r2SCAN meta-GGA run on Hf4C3O (R-3m) finished: volume = 12.4 Å³ per atom
r2SCAN+rVV10 run on PdSeICl (P-1) finished: hole mass along an axis tilted 35° from [110] = 0.56 m₀, hole band mass in a direction inclined at 20° to [001] = 0.98 m₀, hole mass along an axis tilted 23° from [1−1−1] = 4.2 m₀
r2SCAN meta-GGA run on Sr2FeCrAsO3 (P4/nmm), at a temperature of 600 K finished: cubic anharmonicity of the forces at classical thermal amplitudes as a percentage of the harmonic term = 23, four-phonon percentage of the total scattering rate of heat-carrying phonons = 12, tunnelling contribution as a percentage of thermal conductivity = 11
r2SCAN+rVV10 run on InGaAsP (R3m) finished: band-gap shift per unit pressure = 61.8 meV/GPa, calculated volume deformation potential of the band gap a_V = -4.35 eV, calculated dE_g^dir/d ln V = -4.35 eV, modulus of hydrostatic compression = 70.3 GPa
r2SCAN meta-GGA run on Sr2Ag3AuZn4 (P-4m2) finished: main component V_zz of the EFG tensor at Sr = 0.40 ×10²¹ V/m², asymmetry parameter η of the Sr EFG tensor = 0.90, modulus of the strontium nuclear quadrupole coupling e²Qq/h = 2.95 MHz, highest Sr NQR frequency = 0.457 MHz
r2SCAN meta-GGA run on NbV2Mn6 (I4/mmm) finished: E_form = -0.09 eV/atom
r2SCAN+rVV10 run on C14H12Ag2N2O4 (C2/c) finished: CBM effective mass = 4.30 m₀
PBEsol+D3 run on KH2N (Cm) finished: calculated band gap E_g = 1.76 eV
HSE06 + spin-orbit coupling run on AgScHfS4 (Imma) finished: intrinsic S at T = 900 K (DOS scattering model) = -505 μV/K
r2SCAN meta-GGA run on ScTi4N6 (Cmcm) finished: real dielectric function ε_1(633 nm) = 10, imaginary part of the dielectric function at 633 nm = 2.4
r2SCAN meta-GGA run on TiNbC2 (P4/mmm) finished: color coordinate L* = 66, CIE a* = 1, CIELAB b* (+ yellow, − blue) = -8, CIELAB chroma C* = 8
r2SCAN+rVV10 run on Pbam Ti9Se2 (010) on top of Fm-3m Ir2P (111) finished: work of separation W_sep = 3.23 J m⁻², shortest film–substrate distance = 2.38 angstrom, work function of Ti9Se2 minus that of Ir2P = -1.03 eV
harmonic phonons in HSE06 (as a correction to r2SCAN's) run on 3C-SiC finished: lowest HSE06 optical phonon frequency at Γ (negative if imaginary) = 810 1/cm, highest zone-centre mode wavenumber from HSE06 neglecting LO/TO splitting = 810 1/cm, lowest HSE06 vibrational wavenumber among modes doubling the primitive unit cell (imaginary modes listed as negative) = 270 1/cm, HSE06 imaginary soft-mode frequency (most negative value, 0 if none) = 0 1/cm, highest phonon wavenumber from the HSE06 hybrid functional = 990 1/cm, HSE06 mean phonon frequency ⟨ω⟩ = 609 1/cm [observed: highest zone-centre phonon 797.5 cm⁻¹ (3C (zinc blende), 292 K, FTIR reflectance)]
r2SCAN meta-GGA run on Ni3Bi2 (Ibam) finished: volume = 19.6 Å³ per atom
r2SCAN meta-GGA run on Sr2ZnBiN (P4/mmm) finished: plasma frequency = 2.31 eV, root-mean-square Fermi velocity = 5.53 ×10⁵ m/s, ρλ = 56.8 ×10⁻¹⁶ Ω m², minimum plasma frequency = 1.52 eV, highest plasma frequency ω_p in any direction = 3.38 eV, resistivity–mean free path product along the best axis = 31.6 ×10⁻¹⁶ Ω m²
r2SCAN+rVV10 run on Hf3SbS8 (R-3m) finished: main component V_zz of the EFG tensor at Hf = 1.59 ×10²¹ V/m², asymmetry parameter η of the Hf EFG tensor = 0.52, modulus of the hafnium nuclear quadrupole coupling e²Qq/h = 130 MHz, highest Hf NQR frequency = 27.0 MHz, main component V_zz of the EFG tensor at Sb = -3.51 ×10²¹ V/m², asymmetry parameter η of the Sb EFG tensor = 0.00